DFT results

[r²SCAN] W4Gd2O15 (P-1): bulk modulus B = 64 GPa
[HSE] α-Al2O3 (R-3c), Mg on Al's site next to Si on Al's site: ε(1+/0) − Ev = 0.35 eV, Ec − ε(1+/0) = 7.76 eV, ε(0/2-) − Ev = 7.36 eV, Ec − ε(0/2-) = 0.75 eV
[r2SCAN+rVV10] C18H16O5 (P-1): mean Bader charge on carbon atoms = 0.27 e, mean Bader charge on hydrogen atoms = 0.07 e, mean Bader charge on oxygen atoms = -1.17 e
[LAK] SrAuO2 (P4/mmm): electronic density of states near the Fermi level (within about 0.2 eV) = 0.117 states/eV per atom
[r2SCAN+U] Mn4OF8 (Cc): B/G = 1.84, longitudinal speed of sound = 3.94 km s⁻¹, shear wave velocity = 2.21 km s⁻¹, Debye velocity = 2.46 km s⁻¹, Debye temperature = 307 K, minimum lattice contribution to the thermal conductivity = 0.81 W m⁻¹ K⁻¹
[r2SCAN+rVV10] InCoSc3 (P63/mmc), Rh(Co) center, site fraction 1/6: electronic density of states near the Fermi level (within about 0.4 eV) = 0.756 states/eV per atom
[TASK] CoP2 (cobalt diphosphide) (P21/c), r2SCAN-optimized structure: theoretical band gap = 0.60 eV [measured: band gap 0.34 eV (powder, temperature dependence of resistivity)]
[r2SCAN+rVV10] C10H10Br2Cl4N2O2U (C2/m): m*_DOS (electrons) = 30 m0, effective conduction band density of states (300 K) = 4.2e+21 per cm³, CB1–CB2 separation = 0.14 eV, hole mass = 26 m0, mh* (DOS) = 11 m0, NV (300 K) = 8.6e+20 per cm³
[HSE] C8H8N2O3 (P-1): theoretical smallest direct gap = 4.13 eV, theoretical energy gap including spin-orbit interaction = 3.93 eV
[r2SCAN+D3(BJ)] Ta2Se (P4/nmm), ultrathin sheet, number of layers: 3: cleavage energy = 0.76 J/m²
[r2SCAN+SOC] C6H12MgO14P2 (P-1), n-type carriers: Seebeck coefficient S at T = 300 K and doping concentration 1e+18 cm⁻³ = -679 μV/K, Seebeck coefficient S at T = 300 K and doping concentration 1e+19 cm⁻³ = -481 μV/K, Seebeck coefficient S at T = 300 K and doping concentration 1e+20 cm⁻³ = -282 μV/K, Seebeck coefficient S at T = 300 K and doping concentration 1e+21 cm⁻³ = -83 μV/K
[B3LYP] CuSe3Br (Pmna): theoretical band gap = 2.48 eV [measured: CuSe3Br (phase not stated): optical gap 2.0 eV (single crystal, 298 K, approximate value, spectral reflectance)]
[r²SCAN] GeSi3O8 (P3221) (remark: signs depend on the cell's orientation): e11 = 0.20 C/m², e14 = 0.09 C/m²
[r2SCAN+rVV10] Bi3Sr (111) (Pm-3m), terminated by Bi3Sr over Bi3Sr: azimuthally averaged tensile surface stress = 1.1 N/m
[r2SCAN+SOC] double perovskite MgCa2TeO6, valence-band holes (remark: The holes are so heavy that they may hop rather than move in bands, which the calculation assumes): Seebeck coefficient S at T = 600 K and doping concentration 1e+18 cm⁻³ = 839 μV/K, Seebeck coefficient S at T = 600 K and doping concentration 1e+19 cm⁻³ = 641 μV/K, Seebeck coefficient S at T = 600 K and doping concentration 1e+20 cm⁻³ = 443 μV/K, Seebeck coefficient S at T = 600 K and doping concentration 1e+21 cm⁻³ = 246 μV/K
[GGA-PBEsol] Sn2Nb (I4/mcm): bulk resistivity at room temperature = 32.0 uOhm cm
[r2SCAN+DMFT at 600 K with a fixed double counting] Al10Co3Fe7 (P4/mmm): smaller of the magnetic-ion shares of the valence and conduction band edge states in DMFT, taken as 0 when no gap exists or a wide band sets it = 0.00 %
[HSEsol] rock-salt KCl (Fm-3m): bulk modulus B = 19 GPa [measured: bulk modulus 18.4 GPa]
[HSE] In2Sr3P4 (100) (Pnnm), terminated by a half layer of Sr over In, from the bulk band edges: surface ionization energy = 3.61 eV
[PBE0] α-quartz silica (P3221), C(O)-Zr(Si) pair (remark: C_O–Zr_Si(+2) may not be converged; the host may rearrange around C_O–Zr_Si(+1)): ε(2+/1+) − Ev = 2.82 eV
[r²SCAN] Au6RhTi2 (C2/m): formation energy from the elements = -0.34 eV per atom
[r²SCAN] CuLi3H4 (Pmn21): electron effective mass along b = 0.40 m0, conduction-band effective mass along a = 0.53 m0, electron effective mass along c = 0.84 m0
[HSE] SnNi (C2/m): electronic density of states near the Fermi level (within about 0.2 eV) = 0.239 states/eV per atom
[r2SCAN+SOC] MgB12C2 (C2/c), holes: maximum PF/τ at 300 K = 21 ×10¹⁰ W/(m K² s), maximum PF/τ at 600 K = 55 ×10¹⁰ W/(m K² s), maximum PF/τ at 900 K = 76 ×10¹⁰ W/(m K² s)